{"compound": "YUF6", "space_group": "#225", "method": "DFT-HSE06", "theoretical lowest direct bandgap [eV]": 2.21}
{"compound": "BaLaAlTiO6", "space_group": "F-43m", "method": "DFT-HSE06", "theoretical lowest direct bandgap [eV]": 4.52, "theoretical band gap with SOC [eV]": 4.50, "crystal density [g/cm^3]": 6.34, "E_hull (compound itself excluded from the hull) [meV per atom]": 54}
{"compound": "Sr2MnZrS5", "space_group": "#36", "method": "DFT-HSE06", "theoretical lowest direct bandgap [eV]": 1.79}
{"compound": "Ge5F12", "space_group": "#14", "method": "DFT-HSE06", "theoretical lowest direct bandgap [eV]": 5.89, "theoretical band gap with SOC [eV]": 5.83}
{"compound": "AcI2Cl", "space_group": "Cmcm", "method": "DFT-HSE06", "theoretical lowest direct bandgap [eV]": 4.08, "theoretical band gap with SOC [eV]": 3.84, "theoretical SOC-corrected minimum direct gap [eV]": 3.86}
{"compound": "Cd4ZnSe5", "space_group": "#160", "method": "HSE06+D3", "theoretical lowest direct bandgap [eV]": 1.63, "theoretical band gap with SOC [eV]": 1.49, "crystal density [g/cm^3]": 5.68, "E_hull (compound itself excluded from the hull) [meV per atom]": 16}
{"compound": "Zn2MoO4(SeO3)", "space_group": "#4", "method": "GW (G0W0 from r2SCAN)", "theoretical lowest direct bandgap [eV]": 6.25, "renormalisation factor Z at the valence-band maximum": 0.76, "quasiparticle weight at the conduction band minimum": 0.79, "theoretical band gap with SOC [eV]": 6.25, "theoretical SOC-corrected minimum direct gap [eV]": 6.25}
{"compound": "Li6Rh2O7", "space_group": "#2", "method": "DFT-HSE06", "theoretical lowest direct bandgap [eV]": 1.41}
{"compound": "Sr4PbTe5", "space_group": "#139", "method": "DFT-HSE06", "theoretical lowest direct bandgap [eV]": 1.86, "theoretical band gap with SOC [eV]": 1.16, "theoretical SOC-corrected minimum direct gap [eV]": 1.16}
{"compound": "C6H6CdN10O2S", "space_group": "#2", "method": "r2SCAN+rVV10", "theoretical lowest direct bandgap [eV]": 3.29}
{"compound": "Ga2Al2GeO8", "space_group": "#12", "method": "DFT-HSE06", "theoretical lowest direct bandgap [eV]": 4.98, "theoretical band gap with SOC [eV]": 4.92}
{"compound": "NaSn2SbBr8", "space_group": "#10", "method": "r2SCAN+rVV10", "theoretical lowest direct bandgap [eV]": 2.13, "theoretical band gap with SOC [eV]": 1.54}
{"compound": "Rb2GdTmS4", "space_group": "#164", "method": "DFT-HSE06", "remark": "4f levels left out", "theoretical lowest direct bandgap [eV]": 3.25}
{"compound": "C12H10N2", "space_group": "#7", "method": "r2SCAN+rVV10", "theoretical lowest direct bandgap [eV]": 2.63}
{"compound": "BaLaScZrO6", "space_group": "#4", "method": "DFT-HSE06", "theoretical lowest direct bandgap [eV]": 5.48, "theoretical band gap with SOC [eV]": 5.45}
{"compound": "CsPbNiF6", "space_group": "#149", "method": "DFT-HSE06", "theoretical lowest direct bandgap [eV]": 1.57, "theoretical band gap with SOC [eV]": 1.19}
{"compound": "C14H10N2O9Re2", "space_group": "#2", "method": "r2SCAN+rVV10", "theoretical lowest direct bandgap [eV]": 3.07, "theoretical band gap with SOC [eV]": 3.02}
{"compound": "Ba2ScPaO6", "space_group": "#225", "method": "DFT-HSE06", "theoretical lowest direct bandgap [eV]": 5.46, "theoretical band gap with SOC [eV]": 5.10, "theoretical SOC-corrected minimum direct gap [eV]": 5.17}
{"compound": "double perovskite Sr2YOsO6", "method": "DFT-r2SCAN", "theoretical lowest direct bandgap [eV]": 1.20, "theoretical band gap with SOC [eV]": 0.87}
{"compound": "YSeF", "space_group": "#63", "method": "DFT-HSE06", "theoretical lowest direct bandgap [eV]": 3.83, "theoretical band gap with SOC [eV]": 3.32}
{"compound": "Hg2TeO4", "space_group": "C2/c", "method": "r2SCAN+rVV10", "theoretical lowest direct bandgap [eV]": 2.17, "theoretical band gap with SOC [eV]": 2.08}
{"compound": "Rb2SrOs2O7", "space_group": "#139", "method": "DFT-r2SCAN", "theoretical lowest direct bandgap [eV]": 0.97, "theoretical band gap with SOC [eV]": 0.54}
{"compound": "Na2PdC2", "space_group": "P-3m1", "method": "DFT-HSE06", "theoretical lowest direct bandgap [eV]": 1.72, "observed": "smallest direct gap 2.09 eV (powder, diffuse reflectance)"}
{"compound": "Fr3VOF5", "space_group": "#107", "method": "DFT-HSE06", "theoretical lowest direct bandgap [eV]": 4.11, "theoretical band gap with SOC [eV]": 4.11}